Simulation summary

formula; space group; case; experiment; theory; result
cubic aluminum arsenide; -; uniaxially strained by +4.5% along [001]; -; GGA-PBEsol; minimum optical phonon frequency ω_min at the Γ point (imaginary modes negative) 344.5 cm-1
yttrium platinum phosphide YPtP; F4̄3m; -; -; GGA-PBEsol; minimum optical phonon frequency ω_min at the Γ point (imaginary modes negative) 138.2 cm-1
wurtzite ZnS; P63mc; -; "ZnS (phase not stated): thermal conductivity = 0.27 W/(cm K) (300 K, pulse method); ZnS (wurtzite, P63mc): thermal conductivity = 27 W/(m K) (in the basal plane); ZnS (zincblende, F-43m): thermal conductivity = 26.4 W/(m K) (273 K, natural mineral)"; GGA-PBEsol; "minimum optical phonon frequency ω_min at the Γ point (imaginary modes negative) 69.06 cm-1; average κL at 300 K 41.27 W/(m K); in-plane (⊥ c) lattice thermal conductivity at 300 K 40.67 W/(m K); c-axis κ_lat at 300 K 42.48 W/(m K); lattice thermal conductivity (κxx + κyy + κzz)/3 at 300 K with one isotope per element 47.15 W/(m K)"
GeSiC2; P-4m2; -; -; GGA-PBE; minimum optical phonon frequency ω_min at the Γ point (imaginary modes negative) 285.4 cm-1
intermetallic Ag₂CuAl; Cm; -; -; PET-OMat-S (machine-learned potential); minimum optical phonon frequency ω_min at the Γ point (imaginary modes negative) 65.56 cm-1
germanium disulfide; Ibam; -; -; rVV10; minimum optical phonon frequency ω_min at the Γ point (imaginary modes negative) 82.13 cm-1
intermetallic W₇Ta; Pm3̄; -; -; PET-OMAD-S (machine-learned potential); minimum optical phonon frequency ω_min at the Γ point (imaginary modes negative) 106.2 cm-1
yttrium scandium indium nitride Y₂ScInN₄; R3̄m; -; -; GGA-PBEsol; "minimum optical phonon frequency ω_min at the Γ point (imaginary modes negative) 93.37 cm-1; mean clamped-ion dielectric constant 9.879; average κL at 300 K 8.305 W/(m K); in-plane (⊥ c) lattice thermal conductivity at 300 K 9.581 W/(m K); c-axis κ_lat at 300 K 5.753 W/(m K); lattice thermal conductivity (κxx + κyy + κzz)/3 at 300 K with one isotope per element 8.308 W/(m K)"
AlB2N2P; P3m1; -; -; PET-OMat-S (machine-learned potential); minimum optical phonon frequency ω_min at the Γ point (imaginary modes negative) 130.8 cm-1
titanium molybdenum nitride TiMoN₂; P6̄m2; -; -; r²SCAN; minimum optical phonon frequency ω_min at the Γ point (imaginary modes negative) 239.2 cm-1
disilicon dinitride oxide; Cmc2₁; under an applied pressure of 3 GPa; -; GGA-PBEsol; "minimum optical phonon frequency ω_min at the Γ point (imaginary modes negative) 189.3 cm-1; average κL at 300 K 76.33 W/(m K); lattice thermal conductivity (κxx + κyy + κzz)/3 at 300 K with one isotope per element 77.43 W/(m K)"
BaCd2P2; P-3m1; -; -; GGA-PBEsol; "minimum optical phonon frequency ω_min at the Γ point (imaginary modes negative) 67.25 cm-1; average κL at 300 K 5.147 W/(m K); in-plane (⊥ c) lattice thermal conductivity at 300 K 5.727 W/(m K); c-axis κ_lat at 300 K 3.989 W/(m K); lattice thermal conductivity (κxx + κyy + κzz)/3 at 300 K with one isotope per element 5.342 W/(m K)"
FeSi-type RuSi; P213; -; -; GGA-PBEsol; "minimum optical phonon frequency ω_min at the Γ point (imaginary modes negative) 163.1 cm-1; average κL at 300 K 15.12 W/(m K); lattice thermal conductivity (κxx + κyy + κzz)/3 at 300 K with one isotope per element 15.73 W/(m K)"
lithium cyanamide; I4/mmm; -; -; PET-OMat-S (machine-learned potential); minimum optical phonon frequency ω_min at the Γ point (imaginary modes negative) 285.4 cm-1
lead zinc sulfide PbZnS₂; P4̄m2; -; -; GGA-PBEsol; "minimum optical phonon frequency ω_min at the Γ point (imaginary modes negative) 54.62 cm-1; mean clamped-ion dielectric constant 7.928; directionally averaged long-wavelength refractive index 2.816"
AlB2-type hafnium diboride; -; under an applied pressure of 2.5 GPa; -; PET-MAD-S 1.6 (machine-learned potential); minimum optical phonon frequency ω_min at the Γ point (imaginary modes negative) 435.7 cm-1
Sb₂GaP₂As; I4̄m2; -; -; GGA-PBEsol; minimum optical phonon frequency ω_min at the Γ point (imaginary modes negative) -27.44 cm-1
ZrWSi2; P-6m2; -; -; GGA-PBEsol; minimum optical phonon frequency ω_min at the Γ point (imaginary modes negative) 149.2 cm-1
intermetallic LiGa; Fd3̄m; (001) plane strained biaxially by -1%; -; vdW-DF2; minimum optical phonon frequency ω_min at the Γ point (imaginary modes negative) 145.9 cm-1
ω-titanium; -; -1.5% biaxial strain parallel to (0001), zero out-of-plane strain; -; MEAM (force field); minimum optical phonon frequency ω_min at the Γ point (imaginary modes negative) 70.20 cm-1
marcasite FeS2; Pnnm; -1.5% uniaxial strain along [001]; unstrained FeS2 (Pa-3): thermal conductivity = 40 W/(m K) (polycrystal, 300 K); GGA-PBEsol; "minimum optical phonon frequency ω_min at the Γ point (imaginary modes negative) 210.2 cm-1; average κL at 300 K 67.45 W/(m K); lattice thermal conductivity (κxx + κyy + κzz)/3 at 300 K with one isotope per element 73.31 W/(m K)"
thallium copper selenide TlCu₂Se₂; I4/mmm; -; -; PET-OMAD-S (machine-learned potential); minimum optical phonon frequency ω_min at the Γ point (imaginary modes negative) 37.95 cm-1
Heusler TiPd₂Sn; -; -; -; GGA-PBEsol; minimum optical phonon frequency ω_min at the Γ point (imaginary modes negative) 89.43 cm-1
scandium indium nitride Sc₃InN₄; P4/mmm; -; -; PET-MAD-S 1.6 (machine-learned potential); minimum optical phonon frequency ω_min at the Γ point (imaginary modes negative) 130.0 cm-1
W2CSi; Pmm2; -; -; MACE-MPA-0 (machine-learned potential); minimum optical phonon frequency ω_min at the Γ point (imaginary modes negative) 70.65 cm-1
intermetallic K₂Al₃Ga₃; R3m; -; -; PET-MAD-S 1.6 (machine-learned potential); minimum optical phonon frequency ω_min at the Γ point (imaginary modes negative) -30.58 cm-1
fluorite-type NbH2; Fm-3m; -1.2% uniaxial strain along [001]; -; PET-OMat-S (machine-learned potential); minimum optical phonon frequency ω_min at the Γ point (imaginary modes negative) 1078 cm-1
intermetallic IrAgCu₂; P4/mmm; -; -; MACE-MPA-0 (machine-learned potential); minimum optical phonon frequency ω_min at the Γ point (imaginary modes negative) -27.77 cm-1
B1 hafnium nitride; -; uniaxially strained by +2% along [001]; -; SevenNet-l3i5 (machine-learned potential); minimum optical phonon frequency ω_min at the Γ point (imaginary modes negative) 381.4 cm-1
beta-brass (CuZn); Pm-3m; -2% biaxial strain in the (111) plane; -; GGA-PBEsol; minimum optical phonon frequency ω_min at the Γ point (imaginary modes negative) 202.6 cm-1
strontium palladium oxide Sr₂PdO₃; Immm; -; -; GGA-PBEsol; minimum optical phonon frequency ω_min at the Γ point (imaginary modes negative) -136.1 cm-1
intermetallic IrCu; P6̄m2; -; -; GGA-PBE; minimum optical phonon frequency ω_min at the Γ point (imaginary modes negative) 98.66 cm-1